DFT results

NiAlAsSe (R3m, rhombohedral) / PBEsol+DMFT / linear specific heat coefficient γ: 8.976 mJ/(mol K²)
Ba2AsCl (R-3m, rhombohedral) / PBEsol / lowest zone-center optical phonon frequency (negative if imaginary): 74.02 cm⁻¹ / linear CTE α_avg (300 K): 22.15 ppm/°C / Grüneisen coefficient at a temperature of 300 K: 1.572 / isobaric heat capacity at 300 K: 100.92 J/(mol K) / entropy S at T = 298.15 K: 184.04 J/(mol K)
ZnV2Se4 (I41/amd) / r2SCAN / energy above the hull (EAH): 45 meV/atom / cohesive energy: 3.90 eV/atom / total DOS at the Fermi energy: 0.26 per eV per atom / bare Sommerfeld coefficient: 4.20 mJ/(mol K²) / crystallographic density Dx: 5.43 g/cm³
Sr2CeO4 (Pbam, orthorhombic) / r2SCAN / heat capacity Cv at 50 K: 28.7 J/(mol K) / heat capacity Cv at 100 K: 75.6 J/(mol K) / heat capacity Cv at 200 K: 129.5 J/(mol K) / heat capacity Cv at 298 K: 150.5 J/(mol K) / heat capacity Cv at 600 K: 168.0 J/(mol K) / heat capacity Cv at 1000 K: 172.2 J/(mol K)
Pt2Sn3 with Au on 4 of 8 Pt sites and Al on 6 of 12 Sn sites / r2SCAN (remark: it fails the test of stability) / volume change on formation from the elements: 2.54 % / formation energy: -0.5620 eV/atom / energy above the convex hull of competing phases: 0.0695 eV/atom
Y2CoNi4Ge3 (P-4m2) / PBEsol+DMFT / linear specific heat coefficient γ: 59.98 mJ/(mol K²)
Pt2PdSb (P4/mmm, tetragonal) / r2SCAN / energy above the hull (EAH): 112 meV/atom / cohesive energy: 4.71 eV/atom / total DOS at the Fermi energy: 0.90 per eV per atom / bare Sommerfeld coefficient: 8.52 mJ/(mol K²) / crystallographic density Dx: 15.56 g/cm³ / formation energy per atom including spin-orbit coupling: -0.177 eV/atom
Ba4UN4 (C2/m, monoclinic) / r2SCAN+rVV10 / energy above the hull (EAH): 0.0 meV/atom / cohesive energy: 4.87 eV/atom / total DOS at the Fermi energy: 0.30 per eV per atom / bare Sommerfeld coefficient: 6.48 mJ/(mol K²) / crystallographic density Dx: 5.96 g/cm³ / formation energy per atom including spin-orbit coupling: -1.105 eV/atom
Cd2SnS3 (P-3m1, trigonal) / PET-OMAD-S (machine-learned potential) / lowest zone-center optical phonon frequency (negative if imaginary): 66.46 cm⁻¹ / linear CTE α_avg (300 K): 23.21 ppm/°C / basal-plane linear expansion coefficient α⊥ at 300 K: 12.30 ppm/°C / CTE ∥ c at 300 K: 45.05 ppm/°C / Grüneisen coefficient at a temperature of 300 K: 2.564 / isobaric heat capacity at 300 K: 151.56 J/(mol K)
TiRhCu2 (I4/mmm) / PBEsol+DMFT / linear specific heat coefficient γ: 4.492 mJ/(mol K²)
Hf2Zn3Ga (Pmm2, orthorhombic) / r2SCAN / energy above the hull (EAH): 6 meV/atom / cohesive energy: 3.70 eV/atom / total DOS at the Fermi energy: 0.39 per eV per atom / bare Sommerfeld coefficient: 5.46 mJ/(mol K²) / crystallographic density Dx: 10.43 g/cm³ / formation energy per atom including spin-orbit coupling: -0.369 eV/atom
(110) Rh2NiAl surface (Fm-3m, cubic), d_slab = 4.2 Å / PBEsol+DMFT / linear specific heat coefficient γ: 39.396 mJ/(mol K²)
HfF4 (P2_1/c, monoclinic) / r2SCAN / S_vib at 50 K: 6.0 J/(mol K) / S_vib at 100 K: 25.0 J/(mol K) / S_vib at 200 K: 69.5 J/(mol K) / S_vib at 298 K: 107.0 J/(mol K) / S_vib at 600 K: 185.5 J/(mol K) / S_vib at 1000 K: 247.0 J/(mol K) [lab value: HfF4 (monoclinic, C2/c): standard entropy 27 cal/(mol K) (298 K)]
Cu3GeSe3S (Cm, monoclinic) / r2SCAN / energy above the hull (EAH): 3 meV/atom / cohesive energy: 3.60 eV/atom / total DOS at the Fermi energy: 0.55 per eV per atom / bare Sommerfeld coefficient: 10.40 mJ/(mol K²) / crystallographic density Dx: 5.46 g/cm³
Ti3Rh4Au (P4/mmm, tetragonal) / r2SCAN / energy above the hull (EAH): 59 meV/atom / cohesive energy: 5.62 eV/atom / total DOS at the Fermi energy: 0.51 per eV per atom / bare Sommerfeld coefficient: 9.52 mJ/(mol K²) / crystallographic density Dx: 10.47 g/cm³ / formation energy per atom including spin-orbit coupling: -0.719 eV/atom
Hf2ZrSe (Cmcm) / r2SCAN / energy above the hull (EAH): 80 meV/atom / cohesive energy: 5.93 eV/atom / total DOS at the Fermi energy: 0.48 per eV per atom / bare Sommerfeld coefficient: 4.52 mJ/(mol K²) / crystallographic density Dx: 10.81 g/cm³ / formation energy per atom including spin-orbit coupling: -0.696 eV/atom
RhNi3Se8 (P-3m1, trigonal) / PBEsol+DMFT / linear specific heat coefficient γ: 11.14 mJ/(mol K²)
Sc5Bi3N (P6_3/mcm, hexagonal) / r2SCAN / energy above the hull (EAH): 93 meV/atom / cohesive energy: 4.52 eV/atom / total DOS at the Fermi energy: 0.66 per eV per atom / bare Sommerfeld coefficient: 14.04 mJ/(mol K²) / crystallographic density Dx: 7.49 g/cm³ / formation energy per atom including spin-orbit coupling: -0.962 eV/atom
anticotunnite Li2O / harmonic phonons in HSE06 (as a correction to r2SCAN's) / HSE06 vibrational entropy S_vib at 298 K: 41.4 J/(mol K) / CV (298 K, harmonic, HSE06): 53.1 J/(mol K) / upper-to-lower edge frequency ratio of the lowest phonon band gap (HSE06, 1 if no gap): 1 / maximum HSE06 phonon frequency at Γ (no NAC): 688 cm⁻¹ / largest imaginary phonon frequency (HSE06, given as negative, 0 if none): 0 cm⁻¹ / lowest ω_opt(Γ) from HSE06 (< 0 if imaginary): 156 cm⁻¹ [lab value: Li2O (Fm-3m): standard entropy 37.57 J/(mol K) (298 K), heat capacity 54.1 J/(mol K) (298 K); Li2O (antifluorite, Fm-3m): highest zone-centre phonon 520 cm⁻¹ (powder, Raman spectroscopy)]
AuNb4Te8 (R-3m, rhombohedral) / r2SCAN+rVV10 / energy above the hull (EAH): 128 meV/atom / cohesive energy: 4.29 eV/atom / total DOS at the Fermi energy: 0.59 per eV per atom / bare Sommerfeld coefficient: 18.1 mJ/(mol K²) / crystallographic density Dx: 7.35 g/cm³ / formation energy per atom including spin-orbit coupling: -0.366 eV/atom
Ti2InN (P6_3/mmc, hexagonal) / r2SCAN+rVV10, quasi-harmonic to first order, at constant pressure, with the electrons' part, if any / r2SCAN isobaric heat capacity at 300 K: 85.2 J/(mol K)
SrNiIrZn (R3m, rhombohedral) / r2SCAN / energy above the hull (EAH): 41 meV/atom / cohesive energy: 4.03 eV/atom / total DOS at the Fermi energy: 0.53 per eV per atom / bare Sommerfeld coefficient: 5.00 mJ/(mol K²) / crystallographic density Dx: 8.29 g/cm³ / formation energy per atom including spin-orbit coupling: -0.259 eV/atom
ScHfRhPt (F-43m, cubic) / r2SCAN / energy above the hull (EAH): 89 meV/atom / cohesive energy: 6.44 eV/atom / total DOS at the Fermi energy: 0.67 per eV per atom / bare Sommerfeld coefficient: 6.28 mJ/(mol K²) / crystallographic density Dx: 12.39 g/cm³ / formation energy per atom including spin-orbit coupling: -1.053 eV/atom
Zr3AuS (Cmcm, orthorhombic) / r2SCAN / energy above the hull (EAH): 0.0 meV/atom / cohesive energy: 5.71 eV/atom / total DOS at the Fermi energy: 0.86 per eV per atom / bare Sommerfeld coefficient: 10.15 mJ/(mol K²) / crystallographic density Dx: 8.28 g/cm³ / formation energy per atom including spin-orbit coupling: -1.039 eV/atom
MoTe2 (Pnnm, orthorhombic) / PBEsol+DMFT / linear specific heat coefficient γ: 2.667 mJ/(mol K²)
NiP2S6 (C2, monoclinic) / r2SCAN+rVV10 / heat capacity Cv at 50 K: 36.9 J/(mol K) / heat capacity Cv at 100 K: 95.4 J/(mol K) / heat capacity Cv at 200 K: 160.2 J/(mol K) / heat capacity Cv at 298 K: 188.1 J/(mol K) / heat capacity Cv at 600 K: 214.2 J/(mol K) / heat capacity Cv at 1000 K: 220.5 J/(mol K)
amorphous Zr0.39Te0.61O2 / r2SCAN+rVV10 (remark: a learned potential made the glass) / vibrational contribution to the entropy at 300 K: 2.67 k_B per atom / ZPE: 64.4 meV/atom
RhIn2 (I4/mcm, tetragonal) / PBEsol+DMFT / linear specific heat coefficient γ: 3.279 mJ/(mol K²)
BaCaSi (Pnma, orthorhombic) / r2SCAN / lowest zone-center optical phonon frequency (negative if imaginary): 50.75 cm⁻¹ / linear CTE α_avg (300 K): 14.48 ppm/°C / Grüneisen coefficient at a temperature of 300 K: 1.210 / isobaric heat capacity at 300 K: 72.84 J/(mol K) / entropy S at T = 298.15 K: 117.24 J/(mol K)
1T-HfSe2 / r2SCAN+rVV10 / heat capacity Cv at 50 K: 26.4 J/(mol K) / heat capacity Cv at 100 K: 52.8 J/(mol K) / heat capacity Cv at 200 K: 68.1 J/(mol K) / heat capacity Cv at 298 K: 71.7 J/(mol K) / heat capacity Cv at 600 K: 74.1 J/(mol K) / heat capacity Cv at 1000 K: 74.4 J/(mol K)
T′-La2CuO4 (I4/mmm), -0.8% biaxial strain in the (100) plane / PBEsol+DMFT / linear specific heat coefficient γ: 2.674 mJ/(mol K²)
ScNi2P2 (P-3m1, trigonal) / PBEsol+DMFT / linear specific heat coefficient γ: 13.455 mJ/(mol K²)